DFT-HSE06 predicts that Cl on C's site next to a vacancy of C in 4H-SiC (P63mc) (remark: Cl_C–v_C(+1) has rearranged away from the named sites) has a spin magnetic moment in the +1 charge state of 0 μB.
r2SCAN+U predicts that IrNiTeO$_6$ (P$\bar{3}$1c, trigonal) (evaluated at temperature T = 300 K) has a frequency at which the normalised accumulated lattice thermal conductivity reaches 50% of 64 cm⁻¹ and a frequency at which the normalised accumulated lattice thermal conductivity reaches 90% of 154 cm⁻¹.
DFT-HSE06 predicts that AlCo$_2$Ta$_2$Sb (I$\bar{4}$2d, tetragonal) (remark: doubtful: it includes the strain energy of another functional's geometry) has a formation energy of -0.3 eV per atom.
DFT-r2SCAN predicts that ZnPd$_4$Sc$_5$ (P4/mmm, tetragonal) has a compression modulus of 111 GPa.
r2SCAN+rVV10 predicts that Bi$_2$AuSe (R$\bar{3}$m, rhombohedral) has an unscreened intraband plasma energy of 8.06 eV, a minimum unscreened ħω_p over polarizations of 7.73 eV, a lowest plasmon frequency of 10.86 eV, a plasmonic quality factor −ε$_1$/ε$_2$ at 633 nm of 0.48, a solar absorptance at zero transmittance of 21 % and a visible light transmittance of a 10 nm film of 14 %.
r2SCAN+rVV10 gives the (10$\bar{1}$0) surface of RhTe$_6$Br$_3$ (R$\bar{3}$c, rhombohedral) (Br termination above Te, Te, Te and RhBr) a γ$_{surf}$ of 0.2 J/m^2.
r2SCAN+U gives TiMnLiF$_6$ (P321, trigonal) an average on-site plus induced spin moment μ$_s$ per Mn of 5 μB and an average on-site plus induced spin moment μ$_s$ per Ti of 1 μB.
DFT-r2SCAN predicts that KGaSe$_2$O$_6$ (Pnma, orthorhombic) (evaluated at temperature T = 300 K) has a frequency below which phonons contribute 50% of κ$_L$ in 100 nm grains of 64 cm⁻¹ and a frequency below which phonons contribute 90% of κ$_L$ in 100 nm grains of 172 cm⁻¹.
HSE12s predicts that TaTiB4 (Pmmm) (1 + 1 superlattice) has a density of states within about 0.4 eV of the Fermi energy of 0.203 states/eV per atom.
DFT-r2SCAN gives Zr6MoIn5 (P2/m) a real permittivity ε′ at 633 nm of 4.0 and an imaginary part of the dielectric function at 633 nm of 24.
r2SCAN + spin-orbit coupling gives SrP$_3$ (C2/m, monoclinic) (remark: The undoped crystal's own electrons and holes change the coefficient by 10 μV/K or more up to 10¹⁹ per cm³ at 300 K, up to 10²⁰ at 600 K and up to 10²⁰ at 900 K, and the second set's often at heavier doping and lower temperature too. Those values hang on the gap, and on giving electrons and holes the same relaxation time. r2SCAN can close a real gap. HSE06 gives these bands a gap of 0.31 eV) a thermoelectric power of the undoped crystal at room temperature of 36 uV/K, a thermoelectric power of the undoped crystal at 600 K of 28 uV/K and a thermoelectric power of the undoped crystal at 900 K of 6 uV/K.
r2SCAN+rVV10 gives Ta$_3$HgSrTl$_3$O$_{14}$ (R$\bar{3}$m, rhombohedral) an energy relative to competing phases of 14 meV/atom.
DFT-r2SCAN gives BaCeO3 (Pm-3m) an energy offset between the first and second valence bands of 0.00 eV.
r2SCAN+rVV10 gives GeO (Pca2$_1$, orthorhombic) a m$_h$* along b of 0.55 m₀, a hole eff. mass (c direction) of 1.3 m₀ and a hole effective mass along the a axis of 2.0 m₀.
DFT-HSE06 gives Th3N4 (I-43d) a theoretical minimum direct energy gap of 2.80 eV and a theoretical fundamental gap including spin–orbit effects of 2.40 eV. As measured, Th3N4 (R-3m) has a band gap of 1.7 eV.
DFT-r2SCAN predicts that NbCa$_2$O$_3$N (Cmc2$_1$, orthorhombic) has a static relative permittivity of 15.